| formula | space group | case | functional | remark | ω_max(Γ) [cm-1] | observed |
|---|---|---|---|---|---|---|
| tetragonal BiAl2Se4 | P4/nnc, no. 126 | - | r²SCAN+rVV10 | without LO-TO splitting | 449 | - |
| tetragonal Mg3Co2Ga | P4/mmm, no. 123 | - | HSE06 | doubtful: it relaxed to a cell whose proportions differ from the given one's by over 8%; without LO-TO splitting | 264 | - |
| Pd(SeO3)2 | P21/c | - | r2SCAN | without LO-TO splitting | 805 | - |
| C40 CrSi2 | - | - | r2SCAN | without LO-TO splitting | 492 | highest zone-centre phonon 456 cm⁻¹ (single crystal, 295 K, circularly polarised Raman) |
| rock-salt RbCl | Fm-3m | - | r²SCAN+D3 | without LO-TO splitting | 124 | RbCl (Fm-3m): highest zone-centre phonon 118 cm⁻¹ (film, far-infrared transmission) |
| tetragonal TlPd5As | P4/mmm, no. 123 | - | HSEsol | without LO-TO splitting | 243 | - |
| monoclinic In4Al3P6Sb | Cm, no. 8 | - | r2SCAN | without LO-TO splitting | 430 | - |
| monoclinic Pb4SSe2Te | P2/m, no. 10 | +1.6% biaxial strain in the (001) plane, other dimensions held | PET-OMat-S (machine-learned potential) | without LO-TO splitting | 148 | - |
| orthorhombic Nb2MoAl | Ama2, no. 40 | - | PET-MAD-S 1.6 (machine-learned potential) | without LO-TO splitting | 316 | - |
| Zn4Se3Te | Pmm2 | +5.4% shear strain between [100] and [001] | rVV10 | without LO-TO splitting | 223 | - |
| trigonal RbMgSbI6 | P312, no. 149 | at 2 GPa | HSE06 | without LO-TO splitting | 230 | - |
| orthorhombic SnGe3Te4 | Pmmm, no. 47 | - | PET-OMAD-S (machine-learned potential) | without LO-TO splitting | 137 | - |